{"formula": "La3SbSe3", "sg": "P213", "xc": "HSEsol", "calculated electronic band gap [eV]": 1.20}
{"formula": "YNi4As2", "sg": "P42/mnm", "xc": "r²SCAN+rVV10", "ρ_calc [g/cc]": 8.18, "cohesion energy [eV/atom]": 4.97, "density of states at the Fermi level [per eV per atom]": 0.72}
{"formula": "W3Si", "sg": "#223", "case": "fixed Cr3Si cell", "xc": "DFT (LDA)", "calculated electronic band gap [eV]": 0.00, "experiment": "unstrained W3Si (A15, Pm-3n): band gap 0 eV (a metal, no gap)"}
{"formula": "AgTlSe", "sg": "#216", "xc": "r²SCAN+rVV10", "V/N [Å³ per atom]": 25.3, "experiment": "AgTlSe (Pnma): volume 25.11 Å³/atom (diffraction)"}
{"formula": "ferric fluoride (FeF3)", "sg": "#227", "xc": "r²SCAN+U", "largest local moment [μB]": 4.10, "magnetization [T]": 0.00, "E(lowest non-FM order) − E(FM) [meV per magnetic atom]": -84, "experiment": "ordered moment 3.32 μB (for Fe, by neutron scattering); FeF3 (R-3c): saturation magnetisation 0.004 T (300 K, weak ferromagnetic moment)"}
{"formula": "Rb2MgCdI6", "sg": "Fm-3m", "xc": "r²SCAN+rVV10", "total magnetic moment per atom [μB/atom]": 0.00}
{"formula": "Ti2CN", "sg": "#227", "xc": "DFT-r2SCAN", "V/N [Å³ per atom]": 9.8}
{"formula": "(0001) CaCs2S2 surface", "sg": "#166", "xc": "r²SCAN+rVV10", "surface IP [eV]": 1.61}
{"formula": "In2SbN", "sg": "P-4m2", "xc": "DFT-PBEsol", "V/N [Å³ per atom]": 23.6}
{"formula": "galena (PbS)", "sg": "Fm-3m", "case": "at 3 GPa", "xc": "DFT-r2SCAN", "V/N [Å³ per atom]": 25.4, "experiment": "PbS (Fm-3m) at ambient pressure: volume 25.86 Å³/atom (120 K, diffraction)"}
{"formula": "LiCs2Br3", "sg": "#47", "xc": "r²SCAN+rVV10", "ρ_calc [g/cc]": 3.93, "cohesion energy [eV/atom]": 3.14}
{"formula": "Au2LaSi2", "sg": "#139", "xc": "DFT-r2SCAN", "V/N [Å³ per atom]": 20.1, "experiment": "volume 19.15 Å³/atom (diffraction)"}